Calculated properties

With r2SCAN+rVV10, we obtain for P63/mmc Mg(0001) on Pm-3m ZrRu(111) a work of separation (WoS) of 3.22 J m-2, a shortest film–substrate distance of 2.62 Å and a work function of the film minus that of the substrate of -0.234 eV.
With SevenNet-l3i5 (machine-learned potential), we obtain for orthorhombic Co1 Cu1 Sn8 in C222, no. 21 (at the lattice parameters of CuPtSn₈) a softest optical mode frequency at q = 0 (negative if unstable) of 32.08 cm⁻¹.
Calculations on InGeSbSe4 in R3m (+4.5% shear strain between [11-20] and [0001]) with rVV10 (remark: without LO-TO splitting) yield a highest-frequency Γ mode without LO–TO splitting of 200 cm⁻¹.
Calculations on the a-Al₂O₃–MoNi interface with r²SCAN (remark: a learned potential made the glass) yield a vacuum work function of the electrode cleaved from the insulator of 4.291 eV and a work per unit area to separate the interface without relaxation of 1.794 J m-2.
With r²SCAN, we obtain for orthorhombic Ba2 Cl2 Te1 in Pnma, no. 62 an atomic volume of 36 A^3/atom.
With r²SCAN, we obtain for orthorhombic Mn1 Sc2 Si1 in Amm2, no. 38 a R(450 nm) of 47 %, a R(550 nm) of 55 %, a R(633 nm) of 55 % and a R(650 nm) of 55 %.
Calculations on tetragonal Nd1 O4 V1 in I4₁/amd, no. 141 with r²SCAN yield an ε(0) of 11. Measurements on Nd1 O4 V1 (I41/amd) find a static permittivity of 12 (polycrystal, 96% dense, microwave dielectric measurement).
With r²SCAN, we obtain for α-BeSO₄ (for T = 300 K) a frequency below which phonons contribute 50% of κ_L of 106 cm⁻¹ and a frequency below which phonons contribute 90% of κ_L of 232 cm⁻¹.
Calculations on monoclinic Al2 S2 Se1 in C2/m, no. 12 (for T = 300 K) with r2SCAN+rVV10 yield a frequency below which phonons contribute 50% of κ_L of 83 cm⁻¹ and a frequency below which phonons contribute 90% of κ_L of 190 cm⁻¹.
With HSE06+SOC, we obtain for rhombohedral Ga1 Si1 Te1 in R3̄m, no. 166 an undoped Seebeck coefficient at 600 K in the density-of-states scattering model of 584 uV/K and an undoped Seebeck coefficient at 900 K in the density-of-states scattering model of 421 uV/K.
With r2SCAN, against HSE06's band edges, we obtain for a substitutional Zn impurity at the Y site in Gd2S3-type Y₂O₃ a donor ionisation energy (E_C − E_D) of 3.22 eV, an acceptor ionisation energy (E_A − E_V) of 1.19 eV and a depth of the defect's deepest level from the nearer band edge of 1.19 eV.
With PET-MAD-S 1.6 (machine-learned potential), we obtain for rhombohedral N3 Nb4 in R3̄m, no. 166 a C44 of 132.6 GPa, a Poisson's ratio ν_H in the Hill approximation of 0.322, an aggregate compressional wave velocity V_P of 5.860 km s⁻¹, a S-wave velocity of the polycrystalline material of 3.000 km s⁻¹ and a Debye temperature from elastic constants of 435.8 K.
With r2SCAN with HSE06 band edges, we obtain for a substitutional F impurity at the O site in monoclinic Ca2 O7 V2 in C2/m, no. 12 (on the 4i (0.39, 0, 0.71) site) (remark: further charges may be stable) an unpaired-electron count n_unp at a net charge of +1 of 0.00 and an unpaired-electron count n_unp at a net charge of 0 of 1.
With r²SCAN, we obtain for orthorhombic Fe1 Mo1 P1 in Pnma, no. 62 a computed energy band gap of 0.0 eV.
Calculations on rhombohedral Au1 Ir3 La8 Te4 in R3̄m, no. 166 with r2SCAN+rVV10 yield an imaginary part of the dielectric constant due to interband transitions at 0.5 eV of 20, an imaginary part of the dielectric constant due to interband transitions at 0.75 eV of 14, an imaginary part of the dielectric constant due to interband transitions at 1 eV of 11, an imaginary part of the dielectric constant due to interband transitions at 1.25 eV of 11, an imaginary part of the dielectric constant due to interband transitions at 1.5 eV of 6.7 and an imaginary part of the dielectric constant due to interband transitions at 2 eV of 5.4.
Calculations on tetragonal Ag1 As1 Cu2 S4 in I4̄2m, no. 121 with r²SCAN yield a softest optical mode frequency at q = 0 (negative if unstable) of 36.79 cm⁻¹.
With r2SCAN+rVV10, we obtain for tetragonal Bi3 Te3 Y4 in P4mm, no. 99 a bulk modulus of 51 GPa.
Calculations on tetragonal Al5 Co1 W1 in P4/mmm, no. 123 with r²SCAN yield a density of electronic states g(E) within roughly 0.2 eV on either side of the Fermi level of 0.606 states/eV per atom.
Calculations on SnGe in F-43m (partner: Zn(0001), face: (1 1 0)) with a learned potential, on a structure that it relaxed and DFT didn't yield a W_ad on Zn(0001) (MLIP energies and geometry, not DFT-relaxed) of 1.00 J m-2, a MLIP wetting ratio with Zn(0001) (MLIP-relaxed structure, no DFT relaxation) of 0.83 and a MLIP interfacial energy with Zn(0001) (MLIP-relaxed geometry, no DFT relaxation) of 0.61 J m-2.
With BEEF-vdW, we obtain for orthorhombic Au3 Bi2 Sb1 in Cmcm, no. 63 a computed energy band gap of 0.0 eV.
With r2SCAN shifted to the HSE06 gap, we obtain for triclinic Li1 Na3 O5 Te1 in P1̄, no. 2 a long-wavelength refractive index of 1.69, a high-frequency dielectric constant ε_∞ of 2.87, a refractive index at a wavelength of 589 nm of 1.72, a long-wavelength Δn of 0.040, a Δn at 589 nm of 0.045 and an Abbe number of 40.
Calculations on antisite La on the Pd sublattice in trigonal La1 O6 Pd1 Sb1 in P312, no. 149 (atomic chemical potentials pinned by the products of host decomposition) with r2SCAN with HSE06 band edges (remark: further charges may be stable) yield a midgap formation energy of 2.38 eV.
With r²SCAN, we obtain for tetragonal Ba1 Cu1 P1 S4 in I4̄, no. 82 a Kurtz–Perry effective second-harmonic generation coefficient d_KP of 34.0 pm/V, a maximum second-order NLO coefficient d for co-polarized fundamental and SH waves of 46.5 pm/V and a Miller δ of 0.438 pm/V.
Calculations on tetragonal Ag3 Cr1 S4 in I4̄2m, no. 121 with r²SCAN yield a formation enthalpy of -0.3 eV atom⁻¹.
With r²SCAN, we obtain for the (211) facet of cubic Au1 Pt7 in Fm3̄m, no. 225 a surface energy of 1.8 J m-2.
Calculations on Sc3MgIr8 in P3m1 with r²SCAN yield an unscreened free-electron (Drude) plasma energy of 2.36 eV, a smallest principal Drude plasma energy ħω_p of 2.25 eV, an α_s (opaque sample) of 36 %, a VLT (10 nm film) of 12 %, an energy width ΔE of the hyperbolic window of 0.00 eV and an average interband contribution to Im(ε) in the 800–2500 nm range of 57.
With r²SCAN, we obtain for the (011) facet of orthorhombic Cu1 F1 Mn1 O3 in Imma, no. 74 (terminated by half a plane of F over O) a work function of 7.2 eV.
Calculations on the (33-1) surface of Ti3Ru6AlSi2 in C2/m with r²SCAN yield a work function of 4.4 eV.
With HSE06, we obtain for V2F7 in C2/c a mean AM spin splitting at the HSE06 level of 0.025 eV.
Calculations on orthorhombic Ga2 Mo1 in Fddd, no. 70 with r2SCAN+rVV10 yield a formation enthalpy of -0.1 eV atom⁻¹.
Calculations on tetragonal Ag1 Ba1 Mn1 P1 in P4/nmm, no. 129 with r²SCAN yield a position of the reflectivity dip of 550 nm and a reflectance at the dip minimum of 31 %.
With r²SCAN, we obtain for monoclinic Au2 Mg1 Pd6 in C2/m, no. 12 a Pd 4d electron count per atom (filled states) of 9.4, an occupied Pd 4d band center relative to the Fermi level of -2.26 eV, an Au 5d electron count per atom (filled states) of 9.7 and an occupied Au 5d band center relative to the Fermi level of -4.16 eV.